* triclinic C10H20MgO12 in No. 2: r²SCAN+rVV10 C44 16.6 GPa, C55 28.6 GPa, C66 20.9 GPa, C14 -6.7 GPa, C15 15.9 GPa, C16 -15.0 GPa
* tetragonal CaCu4P2(001) slab in No. 136, 3.7 Å thin film: r2SCAN calculated band gap Eg 0.56 eV
* tetragonal Fe8Pt(107) slab in No. 139: r2SCAN specific surface energy 2.37 J/m²
* monoclinic ZrSe3 in No. 11: r²SCAN+rVV10 r2SCAN phonon thermal conductivity in the a direction at 300 K from Boltzmann transport theory 4.59 W/m·K, κ_lat,b (300 K, BTE, r2SCAN) 7.98 W/m·K, phonon thermal conductivity along the c axis at 300 K from r2SCAN Boltzmann transport calculations 0.99 W/m·K, mean free path above which phonons carry half of the heat at 300 K (Boltzmann transport, r²SCAN) 33.5 nm, isotropic average of the lattice thermal conductivity tensor at 300 K without isotopic disorder (phonon Boltzmann equation, r2SCAN meta-GGA) 4.58 W/m·K, four-phonon scattering rate of heat-carrying phonons normalized to their total rate at 300 K (Boltzmann equation, r2SCAN functional) 12.2 %; vs measured: thermal conductivity = 5.4 W/(m K) (polycrystal, 82% dense, 300 K, PPMS)
* triclinic Ti4TaNb in No. 2: r2SCAN 3d orbital population per Ti atom (occupied states) 2.9, barycentre of the filled part of the Ti 3d band referenced to the Fermi energy -1.19 eV, 5d orbital population per Ta atom (occupied states) 4.2, barycentre of the filled part of the Ta 5d band referenced to the Fermi energy -1.59 eV, 4d orbital population per Nb atom (occupied states) 4.5, barycentre of the filled part of the Nb 4d band referenced to the Fermi energy -1.52 eV
* orthorhombic HfGaAl in No. 65: r2SCAN C11 213 GPa, C12 65.2 GPa, C13 85.1 GPa, C22 203 GPa, C23 57.5 GPa, C33 207 GPa
* monoclinic LaMgAl3C2N2 in No. 12: r2SCAN calculated direct band gap 1.23 eV
* bixbyite In2O3 in No. 206, Sn atom occupying an In lattice site adjacent to F at an interstitial site: HSE06 (remark: shallow levels aren't counted) most negative stable charge state 0 e